{"formula": "ErRh3Si2", "sg": "Imma", "case": "(101) surface, ending in 2 Si over ErRh2", "xc": "DFT-r2SCAN", "work function Φ [eV]": 4.59}
{"formula": "YPt₂B", "sg": "P6₂22", "xc": "DFT-r2SCAN", "average vibrational frequency of the yttrium atoms [cm-1]": 148, "average vibrational frequency of the platinum atoms [cm-1]": 105, "average vibrational frequency of the boron atoms [cm-1]": 543}
{"formula": "Au2Zn2Al", "sg": "Pmmn", "xc": "DFT-r2SCAN", "density of states at the Fermi level [per eV per atom]": 0.30}
{"formula": "Ti₂SnO₆", "sg": "P4₂/mnm", "xc": "DFT-HSE06", "calculated bandgap [eV]": 3.28}
{"formula": "Sc₂AlB₆", "sg": "Pbam", "xc": "DFT-r2SCAN", "worst-axis resistivity scaling figure of merit ρ_0 × λ [×10⁻¹⁶ Ω m²]": 65.4}
{"formula": "Zr₄Co₃", "sg": "C2/m", "xc": "DFT-r2SCAN", "PDOS(E_F) of zirconium 4d orbitals per eV per atom of Zr": 0.68, "PDOS(E_F) of cobalt 3d orbitals per eV per atom of Co": 0.44}
{"formula": "EuBi₂O₄Cl", "sg": "P4/mmm", "xc": "DFT-r2SCAN", "average vibrational frequency of the europium atoms [cm-1]": 140, "average vibrational frequency of the bismuth atoms [cm-1]": 112, "average vibrational frequency of the oxygen atoms [cm-1]": 385, "average vibrational frequency of the chlorine atoms [cm-1]": 115}
{"formula": "Cd₂SnSiP₄", "sg": "I-4", "case": "(100)-oriented surface, 8.6 Å film", "xc": "HISS", "CBM depth below vacuum [eV]": 3.92}
{"formula": "rock salt-structured SrO(001) covered by Bi(0001)", "xc": "r²SCAN+rVV10 with HSE06 band edges", "n-SBH [eV]": 3.02}
{"formula": "Hf5Os4Co", "sg": "P4/mmm", "xc": "PBEsol+DMFT", "largest local d moment surviving at long times in the paramagnet [μB]": 0.451, "largest instantaneous d-shell magnetic moment [μB]": 1.497, "quasiparticle mass enhancement factor m*/m_b": 1.318}
{"formula": "Y6NiAl2", "sg": "P-62m", "xc": "DFT-r2SCAN", "imaginary part of the dielectric constant due to interband transitions at 0.5 eV": 39, "imaginary part of the dielectric constant due to interband transitions at 0.75 eV": 33, "imaginary part of the dielectric constant due to interband transitions at 1 eV": 28, "imaginary part of the dielectric constant due to interband transitions at 1.25 eV": 26, "imaginary part of the dielectric constant due to interband transitions at 1.5 eV": 17, "imaginary part of the dielectric constant due to interband transitions at 2 eV": 14}
{"formula": "In₃GaN₂As₂", "sg": "Cm", "xc": "DFT-r2SCAN", "lowest zone-center optical phonon frequency (negative if imaginary) [cm-1]": 48.80}
{"formula": "CsZnGaF₆", "sg": "Imma", "xc": "DFT-r2SCAN", "convex hull distance ΔE_hull [meV/atom]": 0.0, "E_coh [eV per atom]": 4.05, "theoretical density [g/cm3]": 4.62}
{"formula": "Sr₂Fe₃O₃S₂", "sg": "Pbam", "experiment": "ordered moment = 3.75 μB (for Fe, 2 K, neutron powder diffraction)", "xc": "HSE03", "largest on-site spin moment [μB]": 3.449}
{"formula": "Na2Sm2PaS6", "sg": "C2/m", "xc": "r²SCAN+rVV10", "m_e* at 5° from the ab-plane normal [m_e]": 0.88, "electron effective mass along a direction 5° from [100] [m_e]": 0.96, "electron effective mass along [010] [m_e]": 0.97}
{"formula": "Ti₄Nb₄Ru", "sg": "Fmmm", "xc": "DFT-r2SCAN", "density of states at the Fermi level [per eV per atom]": 1.22}